Computed values

TiVAs₂ (P3̄m1, trigonal) | r2SCAN | largest atomic moment: 1.85 μB | magnetisation: 0.00 T | size of the spin polarisation at Fermi level: 0.00 % | lead of parallel spins over the best other order: -115 meV per magnetic atom
LaTaAs (P4/nmm, tetragonal) | PET-MAD-S 1.6 (machine-learned potential) (remark: without LO-TO splitting) | highest zone-center phonon: 185 cm⁻¹
Sr₂PdF₆ (Cmce, orthorhombic), hole transport | HSE06 with spin–orbit coupling (remark: The holes are so heavy that they may hop rather than move in bands, which the calculation assumes) | Seebeck coefficient at 900 K (doping 1e+18 per cm³): 818 μV/K | Seebeck coefficient at 900 K (doping 1e+19 per cm³): 620 μV/K | Seebeck coefficient at 900 K (doping 1e+20 per cm³): 421 μV/K | Seebeck coefficient at 900 K (doping 1e+21 per cm³): 217 μV/K
SnPb₄Se₅ (R3̄m, rhombohedral) | LDA (remark: doubtful: the gap is so narrow that the bands may be crossed or inverted) | calculated smallest direct gap: 0.142 eV
Ir2Co3Ag (P3m1) | PBEsol | formation energy: 0.2 eV per atom
matteuccite (NaHSO₄·H₂O) | r2SCAN | electrons per atom (filled shells, H 1s): 0.4 | band centre from the valence band top (filled shells, H 1s): -6.59 eV | electrons per atom (filled shells, S 3p): 1.3 | band centre from the valence band top (filled shells, S 3p): -5.97 eV | electrons per atom (filled shells, O 2p): 4.9 | band centre from the valence band top (filled shells, O 2p): -2.78 eV
AgCu2SnF8 (C2/m) | r2SCAN+U | field gradient Vzz (Sn): 1.99 ×10²¹ V/m² | field gradient's asymmetry (Sn): 0.62
Mg8Pd2Si (C2/m) | r2SCAN | elastic constant (C46): -0.6 GPa
Sr3TeS2 (Immm), interstitial S | HSE06 | transition level above valence band (0/-2): 2.31 eV | transition level below conduction band (0/-2): 0.33 eV
hafnium pentatelluride (Cm, monoclinic) | r2SCAN+rVV10 | calculated least direct gap: 0.68 eV | calculated band gap with spin-orbit coupling: 0.13 eV; vs lab value: HfTe5 (Cmcm): band gap 0.03 eV (single crystal, 185 K, ARPES)
NaCuPuCl6 (P-31c) | r2SCAN+U+rVV10 | band centre from the valence band top (filled shells, Cl 3p): -3.02 eV
FePd₄Ni₄ (I4/mmm, tetragonal), +3% equibiaxial strain in (110) | PBEsol | density of states within about 0.2 eV of the Fermi level: 1.063 states/eV per atom | spin polarisation near the Fermi level: -67.51 % | largest spin moment on one atom: 3.109 μB | energy relative to the unstrained cell: 13.39 meV/atom | mean in-plane stress, positive in tension: 5.409 GPa
Ti₈Ga₄CN₃ (P3̄m1, trigonal) | r2SCAN | states at the Fermi level per eV per atom of its element (Ti 3d): 0.71 | states at the Fermi level per eV per atom of its element (Ga 4s): 0.011 | states at the Fermi level per eV per atom of its element (Ga 4p): 0.13 | states at the Fermi level per eV per atom of its element (C 2p): 0.024 | states at the Fermi level per eV per atom of its element (N 2p): 0.027
CsMgAl2F9 (C2/c) | r2SCAN | volume: 13 Å³ per atom
CsPbCl₃(100) [Pm3̄m] grown on GaAs(100) [F4̄3m], lattice match 2 | r2SCAN+rVV10 | work of separation: 0.664 J/m² | shortest distance across: 2.39 Å | interface dipole: -0.394 eV
Y₄Sb₂AsTe (P2/m, monoclinic) | r2SCAN+rVV10 | permittivity at 633 nm (ε1): 9.3 | permittivity at 633 nm (ε2): 7.9
CuSn(PO₄)₂ (P2₁/m, monoclinic) | r2SCAN+U | mean Bader charge (Cu): 1.36 e | mean Bader charge (Sn): 2.70 e | mean Bader charge (P): 3.88 e | mean Bader charge (O): -1.48 e
ZnWN₂ (P6₃mc, hexagonal) | r2SCAN | rms displacement at 298 K (Zn, c): 0.050 Å | rms displacement at 298 K (Zn, perpendicular to c): 0.093 Å | rms displacement at 298 K (W, c): 0.041 Å | rms displacement at 298 K (W, perpendicular to c): 0.040 Å | rms displacement at 298 K (N, c): 0.055 Å | rms displacement at 298 K (N, perpendicular to c): 0.059 Å
Zr₂V₄Ga₃N₃ (C2/c, monoclinic) | r2SCAN | electrons per atom (filled shells, Zr 4d): 2.8 | band centre from the Fermi level (filled shells, Zr 4d): -3.07 eV | electrons per atom (filled shells, V 3d): 3.7 | band centre from the Fermi level (filled shells, V 3d): -2.38 eV | electrons per atom (filled shells, Ga 4s): 1.0 | band centre from the Fermi level (filled shells, Ga 4s): -7.36 eV
Mn₂SiS₄ olivine, 300 K | r2SCAN | lattice thermal conductivity: 2.5 W/(m K) | isotopically pure lattice thermal conductivity: 2.5 W/(m K) | lattice thermal conductivity in 100 nm grains: 1.7 W/(m K) | lattice thermal diffusivity: 1.3 mm²/s | isochoric heat capacity: 1.85 MJ/(m³ K) | heat capacity weighted anharmonic linewidth percent of frequency: 2.8
SrPtZnAs2 (I-4m2) | PET-MAD-S 1.6 (machine-learned potential) | volume: 21 Å³ per atom
MgHgSe2 (Pmn21) | r2SCAN+rVV10 | elastic constant (C44): 21.6 GPa | elastic constant (C55): 22.4 GPa | elastic constant (C66): 7.9 GPa
La₆Ag₃Ga (P2₁/m, monoclinic) | r2SCAN | electrons per atom (filled shells, La 5d): 2.3 | band centre from the Fermi level (filled shells, La 5d): -1.37 eV | electrons per atom (filled shells, La 4f): 0.1 | band centre from the Fermi level (filled shells, La 4f): -1.15 eV | electrons per atom (filled shells, Ag 4d): 9.7 | band centre from the Fermi level (filled shells, Ag 4d): -5.16 eV
Ba₃O₂S(101̄1) surface (P3̄m1, trigonal), terminated by half a layer of Ba over O, Ba and S, from the bulk band edges | r2SCAN | surface electron affinity: 1.2 eV
P₂Te₂O₉ (Cc, monoclinic) | r2SCAN | bulk over shear modulus: 1.44 | longitudinal sound speed: 5.09 km/s | transverse sound speed: 3.06 km/s | mean sound speed: 3.38 km/s | Debye temperature: 426 K | minimum lattice thermal conductivity: 1.1 W/(m K)
MnCoAl₁₂ (Amm2, orthorhombic) | r2SCAN | log moment slope with log volume: 7.59 | hydrostatic bulk modulus: 106 GPa
Mg3ZnSb4 (P21), temperature: 300, bands: hse06, carriers: electrons, doping: 19 | AMSET without the carriers' screening of phonons (r2SCAN's bands fitted to HSE06's, with spin-orbit coupling) | Seebeck coefficient with 10¹⁹ electrons per cm³ at 300 K by AMSET: -270 μV/K | peak power factor with electrons at 300 K by AMSET: 36.2 μW/(cm K²) | peak power factor with electrons at 300 K by AMSET along the best axis: 46.0 μW/(cm K²) | ratio of the best axis's peak power factor with electrons at 300 K by AMSET to the worst axis's at that doping: 2.3 | peak figure of merit with electrons at 300 K for an assumed lattice: 0.62
Au₆Cu₅ (Immm, orthorhombic) | PBEsol | calculated band gap: 0.0 eV
MoFe5 (F-43m) | r2SCAN | formation energy: 0.2 eV per atom
K₂SrCr₂O₈ (R3̄m, rhombohedral) | r2SCAN | shear modulus: 20.2 GPa | Young's modulus: 52.8 GPa | Poisson ratio: 0.31 | density: 3.41 g/cm³ | hydrostatic bulk modulus: 45.6 GPa | universal anisotropy index: 0.27
Ti₂Bi (I4/mmm, tetragonal) | r2SCAN | highest phonon frequency: 269 cm-1 | mean phonon frequency: 153 cm-1 | Debye temperature of the mean phonon frequency: 294 K | widest phonon gap: 0 cm-1 | zero point energy: 28.5 meV/atom | isochoric specific heat at 298 K: 0.233 J/(g K)
Pd₃NiSe₈ (C2/m, monoclinic), chlorine on the selenium site (site 2 of 3), 1 of 24 replaced | PET-OMAD-S (machine-learned potential) (remark: doubtful: it includes the strain energy of another functional's geometry) | substitution energy: -0.1 eV